Computed values

Within r2SCAN, an electron trapped by its own lattice distortion in monoclinic Mg6Se5S (space group C2/m) (remark: no self-trapped carrier was found) is found to have a trapping energy E_trap of 0.00 eV.
tetragonal MgPd7As2Te2 (space group I4/mmm) was studied in r2SCAN, where its ρλ along the worst axis equals 27.5 ×10⁻¹⁶ Ω m².
Within r2SCAN, BaLaZnTl (space group F-43m) is found to have a decomposition energy (negative if stable) of 125 meV atom⁻¹ and a DOS at EF of 0.54 per eV per atom.
Within r2SCAN, cubic Ra2YbBiO6 (space group Fm-3m) is found to have an electron DOS mass mde of 5.0 m₀, a NC (300 K) of 2.8e+20 per cm³, a ΔE to next CB (same spin) of 1.27 eV, a mh* of 3.7 m₀, a m*_DOS,h of 5.1 m₀ and a valence band effective density of states Nv at 300 K of 2.9e+20 per cm³.
orthorhombic Y5IrAu2 (space group Pbam) was studied in r2SCAN, where its average Bader volume per Y atom equals 17.4 Å^3, its average Bader volume per Ir atom equals 39.8 Å^3 and its average Bader volume per Au atom equals 37.7 Å^3.
Interstitial Hg in HgCd3Cl8 (space group R-3m) (in equilibrium with the phases into which the crystal would decompose) was studied in r2SCAN+rVV10 with HSE06 band edges (remark: further charges may be stable), where its formation energy ΔEf with the Fermi level at the center of the bandgap equals 1.19 eV.
Within r2SCAN, a pair made of Ga-site Ti and an O monovacancy in beta-Ga2O3 (space group C2/m) is found to have a (3+/1+) thermodynamic transition level above the valence band edge of 1.65 eV and a (1+/0) thermodynamic transition level above the valence band edge of 2.77 eV.
Within r2SCAN+D3(BJ), HfZrTiSe6 (space group P312) (at 1.5 GPa) is found to have a wavenumber of the lowest-lying optical phonon at the Brillouin zone centre (negative if imaginary) of 62.96 cm^-1.
Within r2SCAN with HSE06 band edges, a F monovacancy in rhombohedral BaSiF6 (space group R-3m) is found to have a zero-phonon line for hole capture in charge state 0 of 6.66 eV, a dFC (hole capture, initial charge state 0) of 2.75 eV, an average vibrational quantum for hole capture by a center of charge 0 of 61 meV, a HR factor S, lower limit (h⁺ capture, charge state 0) of 45.2, a classical hole capture barrier from the configuration coordinate diagram (initial charge 0) of 1.39 eV and a peak emission energy Eem for hole capture at charge 0 (if radiative) of 3.91 eV.
orthorhombic CsInZnSe2 (space group Cmme) was studied in MACE-MPA-0 (machine-learned potential), where its wavenumber of the lowest-lying optical phonon at the Brillouin zone centre (negative if imaginary) equals -40.61 cm^-1.
Within r2SCAN, PdTe2 (space group Pa-3) is found to have an atomic volume of 25 Å³/atom. As measured, PdTe2 (P-3m1) has a volume of 23.90 Å³/atom (113 K, diffraction).
Within r2SCAN+rVV10, orthorhombic SBr3Cl (space group Pmn21) is found to have a heat of formation of -0.1 eV/atom.